Simulation summary

In experiments on La2NiO4 (Cmce), the band gap is 4.0 eV (charge-transfer gap from optical and X-ray absorption spectra). DFT-HSE06 predicts that low-temperature orthorhombic La2NiO4 has a theoretical E_g of 3.42 eV.

r²SCAN+rVV10 predicts that Cs2Cu2TiGeO6 in P2/c has a heat of formation of -1.90 eV per atom.